{"compound": "B2 InRh", "method": "DFT-PBE", "net magnetization [μ_B/atom]": 0.00}
{"compound": "Cl3CsHg", "space_group": "I4/mmm", "method": "r2SCAN+rVV10", "electron DOS mass [m0]": 0.72, "m*e along the lightest axis [m0]": 0.58, "electron effective mass in the heaviest direction [m0]": 0.73, "energy separation to the next conduction band at the CBM [eV]": 4.71, "hole DOS mass [m0]": 1.51, "effective hole mass mh* along the direction of smallest mass [m0]": 0.59}
{"compound": "C2MoTa", "space_group": "P-3m1", "method": "DFT (LDA)", "B0 [GPa]": 348}
{"compound": "AgAlPtRu", "space_group": "F-43m", "method": "DFT-r2SCAN", "min. optical phonon freq. at Γ (imag. as negative) [1/cm]": 139.4, "λ": 0.432, "average distance an electron travels between collisions at room temperature [nm]": 4.437}
{"compound": "C2TeTh3", "space_group": "P-3m1", "method": "DFT-PBEsol", "D_calc [g/cm³]": 10.54, "D(EF) [per eV per atom]": 0.38}
{"compound": "AlGaO3", "space_group": "R3m", "system": "2D form, 1 ML", "method": "PBE+D3(BJ)", "cleaving energy [J m⁻²]": 0.70}
{"compound": "PRe3S3", "space_group": "R-3", "method": "DFT-r2SCAN", "enthalpy of formation [eV/atom]": -0.46}
{"compound": "Hf2NS", "space_group": "P63/mmc", "method": "DFT-r2SCAN", "D_calc [g/cm³]": 11.65, "cohesive energy [eV/atom]": 6.76, "D(EF) [per eV per atom]": 0.39}
{"compound": "Pt2Ti", "space_group": "Cmmm", "method": "SCAN", "theoretical band gap [eV]": 0.00}
{"compound": "rosiaite-type calcium metaantimonate", "method": "r2SCAN+rVV10", "D_calc [g/cm³]": 5.30, "energy relative to the most stable decomposition products [meV atom⁻¹]": -65, "cohesive energy [eV/atom]": 4.90}
{"compound": "AsB3Sb2", "space_group": "Imm2", "method": "DFT-r2SCAN", "reciprocal of the direction-averaged inverse hole effective mass [m0]": 0.204}
{"compound": "BiSbSTe2", "space_group": "R3m", "system": "sheet, 1 layer", "method": "HSE06@PBE", "remark": "doubtful", "surface electron affinity [eV]": 4.05}
{"compound": "LuAP", "space_group": "R3c", "method": "r2SCAN+rVV10", "D_calc [g/cm³]": 8.39, "energy relative to the most stable decomposition products [meV atom⁻¹]": 51, "cohesive energy [eV/atom]": 6.98, "measured": "LuAlO3 (perovskite, Pnma): density = 8.34 g/cm³ (single crystal)"}
{"compound": "Ge2Rh2Th", "space_group": "P4/nmm", "method": "DFT-r2SCAN", "Allen-Dynes logarithmic average frequency ωln calculated with the r2SCAN functional [meV]": 11.7, "clean-limit London penetration depth (r2SCAN) [nm]": 71, "clean-limit coherence length (r2SCAN) [nm]": 91, "spread of SC gap Δ(k) over the FS, r2SCAN [%]": 72, "λep⟨(ħω)²⟩ with the r²SCAN functional [meV²]": 156}
{"compound": "lithium tungstate", "space_group": "I-42d", "method": "DFT-r2SCAN", "net magnetization [μ_B/atom]": 0.00}
{"compound": "N3Ta2W", "space_group": "P-62m", "method": "MACE-MPA-0 (machine-learned potential)", "B0 [GPa]": 352}
{"compound": "NiPSr", "space_group": "P-6m2", "method": "DFT-PBEsol", "electron-phonon resistivity at 300 K [μΩ-cm]": 18.3}
{"compound": "platinum monogermanide", "space_group": "P63/mmc", "method": "PET-MAD-S 1.6 (machine-learned potential)", "min. optical phonon freq. at Γ (imag. as negative) [1/cm]": 65.54}
{"compound": "ClCuHgS", "space_group": "Pmma", "method": "r2SCAN+D4", "D_calc [g/cm³]": 6.18, "energy relative to the most stable decomposition products [meV atom⁻¹]": 15, "measured": "ClCuHgS (orthorhombic): density = 6.16 g/cm³ (295 K, calculated from X-ray cell)"}
{"compound": "rock salt titanium nitride", "space_group": "Fm-3m", "system": "+3.6% strain along [001], no Poisson relaxation", "method": "DFT-PBE", "DOS within ~0.2 eV of EF [states/eV per atom]": 0.450, "average vF [10⁵ m/s]": 6.665, "direction-averaged ωp [eV]": 7.442, "Drude plasma frequency for light polarized in the basal plane [eV]": 7.543, "c-axis Drude plasma frequency [eV]": 7.234, "orientationally averaged ρλ figure of merit [10⁻¹⁶ Ω m²]": 6.142, "measured": "unstrained TiN (Fm-3m): plasma energy = 7 eV"}
{"compound": "In2La", "space_group": "P6/mmm", "method": "DFT-r2SCAN", "D_calc [g/cm³]": 7.21, "energy relative to the most stable decomposition products [meV atom⁻¹]": 16, "cohesive energy [eV/atom]": 3.56, "D(EF) [per eV per atom]": 0.55}
{"compound": "CuZnSe2", "space_group": "R3m", "system": "neutral Se vacancy (next to 3 Cu and 1 Zn), 28-atom cell", "method": "DFT-PBEsol", "mean radial shift ⟨Δr⟩ of the defect's first neighbours (negative if inward) [Å]": 0.605, "largest displacement of a host atom [Å]": 0.607}
{"compound": "rock salt rubidium bromide", "space_group": "Fm-3m", "method": "DFT-PBEsol", "remark": "doubtful", "average Grüneisen parameter at room temperature": 1.606, "measured": "Grüneisen parameter = 1.5 (298.15 K, thermodynamic)"}
{"compound": "NaAu(SH)2", "space_group": "P-1", "method": "r2SCAN+rVV10", "volume [Å³/atom]": 18.6}
{"compound": "KH", "space_group": "Fm-3m", "method": "MS2", "remark": "without LO-TO splitting", "ω_max(Γ) [1/cm]": 486}
{"compound": "LaO2Tl", "space_group": "R-3m", "method": "r2SCAN+rVV10", "D_calc [g/cm³]": 8.08, "energy relative to the most stable decomposition products [meV atom⁻¹]": 21, "cohesive energy [eV/atom]": 5.64}
{"compound": "Cl4OSi4", "space_group": "Pm", "method": "r2SCAN+D4", "D_calc [g/cm³]": 2.05, "energy relative to the most stable decomposition products [meV atom⁻¹]": 161}
{"compound": "CdHg3SeTe3", "space_group": "P4/mmm", "method": "PBEsol+D3", "theoretical band gap [eV]": 0.00}
{"compound": "AsBaK", "space_group": "F-43m", "method": "an independent-particle absorption spectrum (r2SCAN+rVV10, shifted to HSE06's gap)", "IPA optical dielectric constant": 5.85, "zero-frequency birefringence at the independent-particle level": 0.000, "long-wavelength refractive index (IPA)": 2.42, "difference in optical absorption threshold between polarizations [eV]": 0.00, "theoretical absorption onset relative to the band gap [eV]": 0.45}
{"compound": "rock salt hafnium nitride", "space_group": "Fm-3m", "system": "(001) plane strained biaxially by +1.2%", "method": "PET-OMat-S (machine-learned potential)", "min. optical phonon freq. at Γ (imag. as negative) [1/cm]": 445.3}
{"compound": "BaSrCd4As4", "space_group": "C2/m", "method": "PET-OMAD-S (machine-learned potential)", "modulus of rigidity (Hill average) [GPa]": 27.44, "E_VRH [GPa]": 69.42, "frequency of the highest optical mode at Γ in the computed cell [1/cm]": 177.2, "BaCd2As2–SrCd2As2 mixing energy (P-3m1 endmembers as reference) [meV atom⁻¹]": 4.037, "isotropic Poisson ratio (VRH)": 0.265, "isotropic aggregate VP [km/s]": 3.710}
{"compound": "ZrTa2C3", "space_group": "I4/mmm", "method": "DFT-r2SCAN", "enthalpy of formation [eV/atom]": -0.85}